Formula & Space group & Case & Theory & Remark & Result & experiment \\
\hline
LaMnO4 & I41/amd & - & r2SCAN+U & - & Curie–Weiss temperature -18 K & - \\
Pb5SnS5Se & P3m1 & Cl_{Se} defect, substitution level 1/4 & r²SCAN & doubtful & substitution energy E_sub -0.4 eV & - \\
PtSn on top of 4H-SiC(000-1) & - & - & r²SCAN & - & interfacial energy per unit area (γ_int) 1.33 J/m² & - \\
Ce2OSBr2 & Pmc21 & - & r2SCAN+rVV10 & - & in-plane electron effective mass 2.0 m_0; electron DOS effective mass 2.8 m_0; N_C (300 K) 1.2e+20 cm⁻³; energy of the next same-spin conduction band above the lowest conduction band 0.10 eV; hole DOS effective mass 35 m_0; valence band effective density of states N_v at room temperature 5.3e+21 cm⁻³ & - \\
Hf2S & P-3m1 & - & r2SCAN+D3(BJ) & - & computed energy gap 0.0 eV & - \\
Y2ScAg3O6 & C2/m & - & DFT-LDA & - & volume 15 Å³/atom & - \\
MoAlB MAB phase & Cmcm & - & GGA-PBEsol & - & formation energy per atom -0.5 eV per atom & formation enthalpy -132 kJ/mol (layered orthorhombic MoAlB, ceramic, 298 K, thermal analysis and calorimetry with literature data for MoB and Al) \\
rutile hafnium(IV) oxide & P42/mnm & Tm_{Hf} defect & r2SCAN with HSE06 band edges & further charges may be stable & spectral width of the emission at room temperature (e⁻ capture, initial q = 0) 0.68 eV & - \\
lead diselenide & Pa-3 & holes & r2SCAN + SOC & The undoped crystal's own electrons and holes change the coefficient by 10 μV/K or more up to 10¹⁸ per cm³ at 300 K, up to 10¹⁹ at 600 K and up to 10¹⁹ at 900 K, and the second set's often at heavier doping and lower temperature too. Those values hang on the gap, and on giving electrons and holes the same relaxation time. r2SCAN usually makes a gap too narrow. HSE06 gives these bands a gap of 0.32 eV & largest ratio of power factor to scattering time at room temperature with a thermopower of at least 100 μV/K in magnitude 2.8 ×10¹⁰ W/(m K² s); largest ratio of power factor to scattering time at 600 K with a thermopower of at least 100 μV/K in magnitude 11 ×10¹⁰ W/(m K² s); largest ratio of power factor to scattering time at 900 K with a thermopower of at least 100 μV/K in magnitude 23 ×10¹⁰ W/(m K² s) & - \\
Rh7As & Fm-3m & - & r²SCAN & - & K_0 259 GPa & - \\
Bi6TeO12 & R-3 & - & r²SCAN & - & formation energy per atom -1.3 eV per atom & - \\
hexagonal lanthanum trihydroxide & - & - & r²SCAN & - & d_NN(O–H) 0.96 Å; d_NN(La–O) 2.55 Å & - \\
KLiInBr3 & P21/m & - & r2SCAN+rVV10 shifted to the HSE06 gap & - & real part of the refractive index at 589 nm with the electric field 24° off the a axis 1.88; b-axis refractive index at 589 nm 1.91; refractive index (589 nm, 25° from c) 1.93 & - \\
Na9Sr(CN2)5(N3) & P4/mmm & - & HSE & - & computed direct gap E_g^dir 4.12 eV & - \\
KCaMnCl6 & C2/c & - & r2SCAN+U+rVV10 & - & magnetisation μ_0M 0.18 T & - \\
CsAcSe2 & P63/mmc & +1.6% (11-20) biaxial strain, out-of-plane dimension fixed & MACE-MPA-0 (machine-learned potential) & - & E_strained − E_unstrained 3.721 meV/atom; avg. in-plane stress (+ = tension) 0.917 GPa & - \\